[HSE] Sm2MgSiO6 in P21/c (remark: 4f levels left out): calculated energy band gap = 6.4 eV
[GGA-PBEsol] Ti2Cr2CN3 in R-3m: calculated energy band gap = 0.0 eV
[r2SCAN0] KAg2PS4 in I-42m, on the r2SCAN structure: calculated energy band gap = 3.2 eV; vs experimental value: band gap = 2.92 eV (powder, optical absorption edge)
[HSE] Li3Al(BO3)2 in No. 2: calculated energy band gap = 6.9 eV
[HSE] CaPtSi in No. 62: calculated energy band gap = 0.0 eV
[DD-RSH-CAM with spin-orbit coupling] TlIn3S5 in No. 12: calculated energy band gap = 2.8 eV
[G0W0 with spin-orbit coupling] Bi2Ge2O7 in No. 122: calculated energy band gap = 3.6 eV
[GGA-PBEsol] Pb2LaNbO6 in No. 87, in the unit cell of Ba2LaNbO6: calculated energy band gap = 1.6 eV
[LDA] NbMo4Si in No. 38, -1% strain applied along the [001] axis: calculated energy band gap = 0.0 eV
[HSE] fergusonite lutetium orthoniobate: calculated energy band gap = 5.2 eV
[r²SCAN] BaMg3Rh2 in No. 191: calculated energy band gap = 0.0 eV
[r2SCAN+rVV10] Ga8Sn3Te17 in No. 75: calculated energy band gap = 0.8 eV
[HSE] MgRu6Si5 in No. 71: calculated energy band gap = 0.0 eV
[HSE] MnF3 (manganic fluoride) in No. 15, up-up-down-down spin configuration: calculated energy band gap = 1.5 eV
[HSE] WIn2SbO8 in No. 65: calculated energy band gap = 0.0 eV
[HSEsol] Pd4AuSn in No. 12, -0.75% strain applied along the [001] axis: calculated energy band gap = 0.0 eV
[PBEsol+DMFT] Ni3AgAu2In6 in R-3: calculated energy band gap = 0.0 eV
[GW (G₀W₀@r2SCAN)] TeS2 (tellurium disulfide) in No. 5: calculated energy band gap = 2.0 eV
[HSE] Li2In2SiSe6 in No. 9: calculated energy band gap = 2.5 eV; vs experimental value: band gap = 2.54 eV (powder)
[BEEF-vdW] CdHg3Se2Te2(11-20) surface in No. 160, 6.7 Å thin film: calculated energy band gap = 0.8 eV
[r2SCAN+rVV10] Ni2GaGe in P21: calculated energy band gap = 0.0 eV
[r²SCAN] Cs2Si(OH)6 in No. 148: calculated energy band gap = 5.0 eV
[r2SCAN0] ordered Zn0.5Mg0.5Se in No. 8, Cm ordering: calculated energy band gap = 3.9 eV
[HSE] Co2SeS3 in P-3m1: calculated energy band gap = 0.0 eV
[HSE] KTlIn2TeSe3 in No. 15: calculated energy band gap = 2.4 eV
[TASK] Lu2CrO6 in No. 121, +3% shear deformation between [110] and [001]: calculated energy band gap = 2.6 eV
[r2SCAN+rVV10] Dy4BIBr4 in C2/m (remark: 4f levels left out): calculated energy band gap = 0.0 eV
[HSE] Ba2Bi2O5 in No. 14, +1.5% strain along [010], no Poisson relaxation: calculated energy band gap = 3.0 eV
[HSE] SiPN3 in No. 9: calculated energy band gap = 5.8 eV
[r²SCAN] Li3Ti8N12 in No. 65: calculated energy band gap = 0.0 eV
[HSE03] Pt2Au3Ag2(001) surface in No. 12, 17.0 Å thin film: calculated energy band gap = 0.0 eV
[HSE] Bi2Ti4O11 in C2/m: calculated energy band gap = 3.5 eV; vs experimental value: Bi2Ti4O11 (monoclinic, C2/c): optical gap = 3.24 eV (powder, UV-Vis diffuse reflectance)